{"compound": "ThAu2Si2", "space_group": "I4/mmm", "method": "r²SCAN", "width of the hyperbolic energy window [eV]": 0.00, "chroma C*": 1, "color coordinate L*": 79, "CIELAB a*": -1, "CIELAB b*": 0.00, "lowest principal plasma energy [eV]": 3.58}
{"compound": "cassiterite (tin(IV) oxide)", "system": "+0.5% uniaxial strain parallel to [001]", "method": "rigid-ion Morse (force field)", "mean atomic volume [Å^3/atom]": 12.0, "measured": "unstrained SnO2 (P42/mnm): volume = 11.91 Å³/atom (diffraction)"}
{"compound": "LuTeI", "space_group": "Pmmn, no. 59", "method": "a calculation of effective masses (r2SCAN on HSE06+D3's structure, without spin-orbit coupling)", "⟨mh*⟩ [m0]": 0.47, "DOS effective mass of electrons mde [m0]": 1.18, "m*e along the lightest axis [m0]": 0.46, "effective electron mass mn* in the direction of largest mass [m0]": 0.83, "interband spacing to the next-higher band at the electron band edge [eV]": 0.00, "m*_DOS,h [m0]": 1.21}
{"compound": "CaWP2", "space_group": "P63/mmc, no. 194", "method": "r2SCAN+rVV10", "mean atomic volume [Å^3/atom]": 18.0}
{"compound": "B2 IrAl", "space_group": "Pm-3m, no. 221", "system": "(001) biaxial strain, ε = -0.5%", "method": "r²SCAN", "elastic strain energy [meV per atom]": 1.028, "mean biaxial stress (tension positive) [GPa]": -2.132}
{"compound": "Fe2NiRh", "space_group": "P4/mmm, no. 123", "method": "r²SCAN", "mean atomic volume [Å^3/atom]": 12.5}
{"compound": "ZnTiIr2", "space_group": "Fm-3m", "system": "-1.6% biaxial strain in the (111) plane", "method": "PET-OMAD-S (machine-learned potential)", "lowest optical phonon frequency at Γ (imaginary shown as negative) [cm-1]": 167.2}
{"compound": "TiNbO2", "space_group": "R-3m", "method": "r²SCAN", "bulk modulus K [GPa]": 240}
{"compound": "KTiF5", "space_group": "P4/m, no. 83", "method": "HSE", "calculated min. direct gap [eV]": 6.19}
{"compound": "SrMnRuP2", "space_group": "P4/mmm, no. 123", "method": "r²SCAN", "largest local moment [Bohr magnetons]": 3.66, "μ_0M_s [T]": 0.00, "Fermi-level spin polarization magnitude [%]": 0.0, "E(lowest non-FM order) − E(FM) [meV per magnetic atom]": -454}
{"compound": "tantalum disulphide", "system": "sheet, two monolayers in the same orientation, sulfur above sulfur", "method": "r2SCAN+rVV10", "density of states within about 0.2 eV of the Fermi energy [states/eV per atom]": 0.505}
{"compound": "CaBi2O6(0001) slab", "space_group": "P-31m, no. 162", "method": "HSE06, with the vacuum from r2SCAN+rVV10", "surface IP_HSE06 [eV]": 7.27, "HSE06 electron affinity of the most stable surface [eV]": 4.61}